Computed values

Na2BaHgSb2 (space group P3m1) by DFT (r2SCAN) => mass density 5.79 g cm⁻³, cohesion energy 2.34 eV/atom, density of states at the Fermi level 0.027 per eV per atom
monoclinic HfCu2Te3 (space group #12) by DFT (r2SCAN) => high-frequency dielectric constant 14.20, min. optical phonon freq. (Γ point) 41 cm^-1, wavenumber of the highest vibrational mode at the Brillouin zone center with TO–LO splitting 209 cm^-1, 1/ε∞ − 1/ε_0 0.0162
cubic caesium auride (space group #221), +1.2% biaxial strain in the (110) plane by HSE06@PBE => computed VBM–CBM gap 1.01 eV; vs measured: unstrained CsAu (Pm-3m): optical gap = 2.5 eV (strong excitonic absorption threshold, weaker absorption at lower energies, optical absorption)
triclinic sodium tetrasilicate (space group #2) by r2SCAN+rVV10 => computed minimum vertical gap between the valence and conduction bands 5.27 eV
PtCd (space group P4/mmm) by DFT (r2SCAN) => computed VBM–CBM gap 0.00 eV
orthorhombic AuLiO2 (space group #47) by DFT (r2SCAN) => total magnetic moment per atom 0.00 μB/atom
trigonal AgAuInSb (space group #156) by PET-OMat-S (machine-learned potential) => Hill-averaged shear modulus GH 15.35 GPa, Hill-averaged Young's modulus 42.74 GPa, C11 81.23 GPa, C12 68.55 GPa, C13 44.99 GPa, C33 116.1 GPa
orthorhombic CrSc2O5 (space group #44) by r2SCAN+U (remark: the magnetic order is undecided) => maximum atomic magnetic moment μ_max 1.59 μB, saturation magnetisation μ_0M_s 0.24 T, energy gain of the FM state over the most stable alternative spin configuration 0.0 meV per magnetic atom
tetragonal InLuTe (space group #129) by r2SCAN+rVV10 => lowest plasma energy ħω_p over all polarisations 3.56 eV
NaCl-type caesium bromide by DFT (r2SCAN) => volume per atom 49.0 Å³/atom
hexagonal stannic oxide (space group #186), ultrathin sheet, 2 layers by rev-vdW-DF2 => energy of cleavage 0.33 J/m^2
half-Heusler IrTiSb by DFT (PBEsol) => bulk elastic modulus 173 GPa
KH (space group Fm-3m) by GW (G0W0@PBE) => computed VBM–CBM gap 6.11 eV
GaCu2 (space group I4/mmm) by DFT (PBEsol) => volume per atom 12.4 Å³/atom
tetragonal Mo2ThSi2C (space group #123) by DFT (r2SCAN) => total magnetic moment per atom 0.00 μB/atom
PtTiS2 (space group R-3m) by DFT (r2SCAN) => mass density 7.29 g cm⁻³, energy relative to the most stable decomposition products 226 meV/atom, cohesion energy 5.03 eV/atom, density of states at the Fermi level 0.71 per eV per atom
BaGeF6 (space group R-3m) by r2SCAN+rVV10 => volume per atom 13.5 Å³/atom; vs measured: volume = 13.63 Å³/atom (diffraction)
ZB indium(III) phosphide, -1% uniaxial strain along [110] by PBE0 => computed VBM–CBM gap 1.98 eV; vs measured: unstrained InP (cubic (-43m), F-43m): band gap = 1.35 eV
NiWO4 (space group P2/c), Ga substituting for Ni, 1 in 4 by DFT (PBE) => a-axis lattice constant 4.623 angstrom, cell parameter along the b axis 5.706 angstrom, c lattice constant 4.976 angstrom, mean distance between the dopant and its 6 nearest neighbours 2.019 angstrom, ΔV/V (per-atom volumes) 0.275 %
cadmium(II) iodide, ultrathin sheet by vdW-DF-C09 => IP 5.81 eV
B3 aluminium phosphide, at 8 GPa by PBEsol+D3 => computed minimum vertical band gap 3.563 eV; vs measured: AlP (F-43m) at ambient pressure: smallest direct gap = 3.62 eV (experimental value from Madelung's handbook)
GaAs grown in a hydrogen ambient (10^−1 bar, 720 °C, anion share 0) with Zn at a doping level of 10^18.45 cm⁻³ and given a post-growth anneal at 550 °C by r2SCAN (remark: an upper limit) => log₁₀ of the concentration of compensating charges in cm⁻³ 12
ErMo2Ga4 (space group I4/mmm) by DFT (r2SCAN) => mass density 9.12 g cm⁻³, energy relative to the most stable decomposition products 11 meV/atom, density of states at the Fermi level 0.46 per eV per atom
A15 IrNb3 by PET-OMAD-S (machine-learned potential) (remark: without LO-TO splitting) => maximum zone-center phonon frequency (no LO-TO splitting) 274 cm^-1
face-centered cubic aluminium by DFT (LDA) => D(E) averaged from about 0.2 eV below to about 0.2 eV above EF 0.379 states/eV per atom, average Fermi velocity 15.00 10⁵ m/s
tetragonal CuSiP2 (space group #122) by DFT (PBEsol) => direction-averaged CLTE (PBEsol, full QHA, T = 300 K) 3.1 ppm/K, proportion of the expansion from γ > 0 modes offset by γ < 0 modes at room temperature in PBEsol 51 %
Cs2AuBrCl6 (space group C2/m) by r2SCAN+rVV10 => mass density 3.85 g cm⁻³, cohesion energy 2.73 eV/atom
Lu2CI2 (space group P-4m2) by r2SCAN+rVV10 => mass density 7.68 g cm⁻³, energy relative to the most stable decomposition products 355 meV/atom, cohesion energy 4.77 eV/atom, density of states at the Fermi level 0.15 per eV per atom
GaZr2AsTe2 (space group P-4m2) by DFT (r2SCAN) => enthalpy of formation -0.97 eV/atom
hexagonal osmium (space group #194) by DFT (PBEsol) (remark: without LO-TO splitting) => maximum zone-center phonon frequency (no LO-TO splitting) 222 cm^-1
orthorhombic Fe5TiSi4 (space group #71) by DFT (PBE) => enthalpy of formation -0.58 eV/atom
rhombohedral BiBa2Cs (space group #166) by r2SCAN+rVV10 => enthalpy of formation -0.60 eV/atom